Computed values

Bi3ScO6 (space group R-3, no. 148), bismuth-on-scandium antisite defect, site 3a at 0 0 0; r2SCAN with HSE06 band edges (remark: further charges may be stable); (0/2+) CTL above the VBM 1.25 eV; (0/2+) CTL below the CBM 2.21 eV
Pb2InBr5 (space group P21/c, no. 14); r2SCAN+rVV10; 11 component of the elastic stiffness tensor in Voigt notation 44.1 GPa; 12 component of the elastic stiffness tensor in Voigt notation 21.9 GPa; 13 component of the elastic stiffness tensor in Voigt notation 21.8 GPa; 22 component of the elastic stiffness tensor in Voigt notation 35.3 GPa; 23 component of the elastic stiffness tensor in Voigt notation 17.4 GPa; 33 component of the elastic stiffness tensor in Voigt notation 38.7 GPa
Ca2CoZn2 (space group Immm, no. 71); LDA (remark: doubtful: the average over energy may be far from the value at the Fermi level itself, and can even change the other way); DOS near EF (about ±0.2 eV) 0.683 states/eV per atom
CaZrGe2O7 (space group C2, no. 5); PBEsol; average high-frequency dielectric constant 3.708; n_avg (long-wavelength limit, mean over directions) 1.926
Sn3Sb2Se6 (space group P-31m, no. 162); PET-MAD-S 1.6 (machine-learned potential); stiffness matrix element C44 24.82 GPa; Voigt-Reuss-Hill Poisson ratio ν_VRH 0.287; longitudinal sound velocity vl (polycrystalline) 3.466 km s⁻¹; transverse wave speed cT in a polycrystalline solid 1.893 km s⁻¹; elastic Debye temperature θD 205.0 K
ZrAuGe (space group Pnma, no. 62); r²SCAN; Ge 4p electron count per atom (filled states) 3.2; occupied Ge 4p band center relative to the Fermi level -3.93 eV
NiCu2Zn3 (space group P4/mmm, no. 123); r²SCAN; formation energy from the elements -0.1 eV atom⁻¹
Rb2OsO4 (space group I-42m); HSE06; calculated band gap 2.5 eV
BaCuAs (space group P-6m2, no. 187); r2SCAN + spin-orbit coupling (remark: The undoped crystal's own electrons and holes change the coefficient by 10 μV/K or more up to 10¹⁸ per cm³ at 300 K, up to 10¹⁹ at 600 K and up to 10²⁰ at 900 K, and the second set's often at heavier doping and lower temperature too. Those values hang on the gap, and on giving electrons and holes the same relaxation time. r2SCAN usually makes a gap too narrow. HSE06 gives these bands a gap of 0.55 eV); relaxation-time-normalized electrical conductivity of the undoped crystal at 300 K 0.26 ×10¹⁸ per Ω m s; relaxation-time-normalized electrical conductivity of the undoped crystal at 600 K 3.1 ×10¹⁸ per Ω m s; relaxation-time-normalized electrical conductivity of the undoped crystal at 900 K 8.5 ×10¹⁸ per Ω m s
NaPb4Ta3O12 (space group Im-3m, no. 229); HSE06; calculated band gap 3.4 eV
monoclinic zirconia (space group P21/c, no. 14), tantalum incorporated on the zirconium sublattice next to calcium incorporated on the zirconium sublattice; HSE06; metastable (1−/0) CTL above the VBM 0.69 eV; metastable (1−/0) CTL below the CBM 4.51 eV
Co2Ni3Cu (space group P4/mmm, no. 123); r²SCAN; ε″ (interband, 3 eV) 13; ε″ (interband, 5 eV) 4.1
As3PS6 (space group P21, no. 4); r2SCAN+D3(BJ); density 3.182 g/cc; average nearest-neighbor distance 2.211 Å; unit-cell parameter a 4.318 Å; lattice constant b 9.609 Å; lattice constant c 11.27 Å; cell angle beta (conventional cell) 90.06 deg
ReCoP (space group Pnma, no. 62); r²SCAN; B0 290 GPa
In8As7P (space group F-43m, no. 216); HSE06; calculated band gap 0.5 eV
Th2SbON (space group I-4m2, no. 119); r²SCAN; in-plane (ab) electron effective mass 0.53 m_e; me* along c 1.4 m_e
Ag2HgSiTe4 (space group I-42m, no. 121), hole carriers; HSE06 + spin-orbit coupling; Seebeck coefficient S at T = 900 K and doping concentration 1e+18 cm⁻³ -43 μV/K; Seebeck coefficient S at T = 900 K and doping concentration 1e+19 cm⁻³ 383 μV/K; Seebeck coefficient S at T = 900 K and doping concentration 1e+20 cm⁻³ 236 μV/K; Seebeck coefficient S at T = 900 K and doping concentration 1e+21 cm⁻³ 107 μV/K
ZrTi5Co4 (space group P4/mmm, no. 123); r²SCAN; plasma frequency 3.49 eV; vF,rms 3.13 ×10⁵ m/s; product of resistivity and mean free path 13.8 ×10⁻¹⁶ Ω m²; minimum plasma frequency 2.83 eV; maximum plasma frequency 3.77 eV; ρλ product along the best axis 12.0 ×10⁻¹⁶ Ω m²
LaSn3SiP3S12 (space group P1); r²SCAN; B0 23 GPa
YPt2Zn (space group P4/mmm, no. 123), neutral zinc-on-yttrium antisite defect, 32-atom cell; r²SCAN; DOS near EF (about ±0.4 eV) 0.255 states/eV per atom
Ca2CrN2 (space group C2/m, no. 12); r2SCAN + spin-orbit coupling; m_orb(Cr) for M ∥ b -0.018 μB
KHg(OCN)3 (space group Pnma, no. 62); r²SCAN; volume 16 A^3/atom [experiment: volume = 16.33 Å³/atom (diffraction)]
HfOs–GaN(10-10) interface; r²SCAN; areal energy density of the interface 0.88 J/m2
Si2ON2 (space group Cmc21); HSE06; volume 12 A^3/atom [experiment: volume = 11.70 Å³/atom (diffraction)]